Calculated properties

crystal & space group & case & theory & average volume per atom [Å^3/atom] & experimental value \\
\hline
MnReAl$_{10}$ & Imm2 & - & DFT-PBEsol & 14.5 & - \\
Ge$_{4}$C & R3m & +3% (0001) biaxial strain & DFT-PBEsol & 19.2 & - \\
FrOsF$_{6}$ & R$\bar{3}$m & +2% (10$\bar{1}$0) biaxial strain & DFT-HSE06 & 21.4 & - \\
NbPt4Be3 & P4/mmm & - & DFT-r2SCAN & 12.5 & - \\
Zr$_{3}$IrCoNiAl$_{3}$ & P$\bar{6}$2c & - & SevenNet-0 (machine-learned potential) & 16.6 & - \\
SrCaZn2Ge2 & P-3m1 & - & DFT-r2SCAN & 23.0 & - \\
ordered In$_{0.5}$Al$_{0.5}$S & I4/mcm & - & r2SCAN+rVV10 & 22.3 & - \\
Sc$_{2}$InGaN$_{4}$ & Amm2 & - & DFT-r2SCAN & 13.9 & - \\
Ti$_{6}$Fe$_{5}$Al & Immm & P = 12 GPa & EAM (force field) & 13.4 & - \\
WPd$_{3}$ & I4/mmm & +2% strain applied along the [110] axis & DFT-HSE06 & 14.7 & - \\
Zr$_{3}$NiRuRhIn$_{3}$ & P$\bar{6}$ & - & DFT-r2SCAN & 18.5 & - \\
ordered Ba$_{0.5}$Ca$_{0.5}$Te & R$\bar{3}$m & - & r2SCAN+rVV10 & 37.3 & - \\
NaSc2NbO6 & R3 & - & DFT-HSE06 & 12.1 & - \\
Ba4In3 & R-3 & - & DFT-r2SCAN & 40.5 & - \\
MgRh3In2 & Cmmm & - & DFT-r2SCAN & 15.9 & - \\
Ta$_{2}$Nb$_{3}$Ag & Cmmm & - & DFT-r2SCAN & 17.9 & - \\
ordered Zn$_{0.25}$Hg$_{0.75}$Se & Amm2 & - & DFT-HSE06 & 29.2 & - \\
germanium diphosphide & Pa$\bar{3}$ & - & DFT-r2SCAN & 17.7 & - \\
AgCuF$_{3}$ & C2/c & - & r2SCAN+U & 12.4 & - \\
La$_{2}$Co$_{2}$GeSi & P4mm & - & MACE-MPA-0 (machine-learned potential) & 20.3 & - \\
Sr$_{3}$GaAl & Pmmn & - & DFT-r2SCAN & 37.7 & - \\
Bi2O3 & Pbca & - & r2SCAN+rVV10 & 17.2 & Bi2O3 (P-421c): volume = 16.91 Å³/atom (diffraction) \\
LaNiZn & P-62m & - & DFT-r2SCAN & 19.7 & - \\
Y$_{4}$Au$_{2}$In$_{5}$ & P2/m & - & DFT-r2SCAN & 24.9 & - \\
BaPtGaAl2 & I4mm & - & DFT-r2SCAN & 21.8 & - \\
W & Im-3m & - & DFT-PBEsol & 15.7 & volume = 15.85 Å³/atom (298 K, diffraction) \\
Y$_{6}$SnGeC$_{2}$ & Fm$\bar{3}$m & - & DFT (LDA) & 21.4 & - \\
Sr3CaZn2 & P4/mmm & - & DFT-HSE06 & 36.8 & - \\
AgZnAlS$_{3}$ & Cm & - & PET-OMAD-S (machine-learned potential) & 20.2 & - \\
MgGa$_{2}$Te$_{4}$ & C2 & - & MACE-MPA-0+D3(BJ) (machine-learned potential) & 31.6 & - \\
tetragonal zirconium oxysulfide & P4/nmm & - & HSE06+D3 & 13.2 & ZrOS (P213): volume = 15.40 Å³/atom (diffraction) \\
Li$_{2}$MgGeS$_{4}$ & I$\bar{4}$ & - & DFT-r2SCAN & 20.9 & - \\